First-principles data

| Formula | Space group | Case | Method | Remark | Result | measured |
|---|---|---|---|---|---|---|
| orthorhombic HfO$_3$Sr | No. 62 | r2SCAN-optimized structure | B3LYP | - | calculated band gap 6.18 eV | HfO3Sr (Pnma): band gap 6.1 eV (film, spectroscopic ellipsometry) |
| amorphous Hf2Si2O5N2 | - | Pb on Hf's site, mean over sites | HSE06 | this method failed its lab check in oxides; a learned potential made the glass | effective U for charge state -1 -0.45 eV | - |
| AlCdSSb | No. 160 | Si at the Al position, in the growth environment that most promotes this defect | r2SCAN+rVV10 with HSE06 band edges | - | formation energy for E$_F$ in the middle of the band gap 0.72 eV | - |
| Ti2N | P-3m1 | on the lattice of Hf2N | PBEsol | - | wavenumber of the lowest-lying optical phonon at the Brillouin zone centre (negative if imaginary) 192.9 1/cm | - |
| AuRbS$_3$Zr | No. 11 | - | r2SCAN+rVV10 | - | ΔE(VB1–VB2) 0.87 eV | - |
| ClLi$_6$O$_5$P | No. 216 | - | r²SCAN | has imaginary modes | electronic part of the relative permittivity (ε$_{el}$) 2.59; optical index n 1.61; birefringence 0.000; reflectance R (hν < E$_g$) 0.055; clamped-ion polarisability 11.4 Å³ per formula unit; frequency of the highest polar LO mode 1094 1/cm | - |
| Al$_4$PtRh$_3$ | No. 47 | pressure: 6 GPa | r2SCAN+D3(BJ)+SOC | - | density of states within about 0.2 eV of the Fermi energy 0.248 states/eV per atom | - |
| C$_{26}$H$_{22}$Bi$_2$Br$_6$S$_4$ | No. 2 | - | r2SCAN shifted to the HSE06 gap + spin-orbit coupling | - | refractive index at 589 nm for light polarized at 46° to b 2.10; n(589 nm) at 34° from c 2.26; refractive index at 589 nm in a direction 42° from the a axis 3.19 | - |